formula, space group, system, theory, remark, formation energy [eV per atom], experiment
ScTi₂Ir₂, "Cmcm, orthorhombic", -, DFT-r2SCAN, -, -0.82, -
LiInSeS, P3m1, -, DFT-r2SCAN, -, -1.02, -
Ba₃La₂UAs₆, "C2/m, monoclinic", -, r2SCAN+rVV10, -, -1.42, -
NbNiSb, "Pnma, orthorhombic", -, DFT-r2SCAN, -, -0.27, -
LaNbSi₃, "P6₃/mmc, hexagonal", -, DFT-HSE06, doubtful: it includes the strain energy of another functional's geometry, -0.71, -
TiNb₂TaCo₄Si₄, "Pmm2, orthorhombic", -, DFT-PBEsol, -, -0.40, -
ordered BeCd₀.₅Zn₀.₅Te₂, "P3m1, trigonal", -, DFT-r2SCAN, -, -0.44, -
C₃₄H₂₄Se₂, "C2/c, monoclinic", -, rVV10, -, -0.03, -
NbPd₁₂Sn₃, "P4/mmm, tetragonal", -, DFT-r2SCAN, -, -0.48, -
Cu2Sc2Ge4O13, P21/m, -, r2SCAN+U, -, -2.20, -
K₃BAs₂, "C2/c, monoclinic", -, MACE-MPA-0 (machine-learned potential), -, -0.36, -
Co₀.₇₄₆Rh₀.₂₅₄, "Fm3̄m, cubic", random alloy, DFT-r2SCAN, -, 0.03, -
Na3Tl3OsO8, C2/m, -, DFT-r2SCAN, -, -1.21, -
ordered Mg₀.₂₅Hg₀.₂₅Zn₀.₅S, "I4̄2m, tetragonal", -, DFT-r2SCAN, -, -0.94, -
CeRhAl, "Pnma, orthorhombic", -, DFT-r2SCAN, -, -0.88, -
silver nitrite, "Imm2, orthorhombic", -, r2SCAN+rVV10, -, -0.18, "formation enthalpy = -45.08 kJ/mol (298.15 K, evaluated value quoted from National Bureau of Standards Technical Note 270)"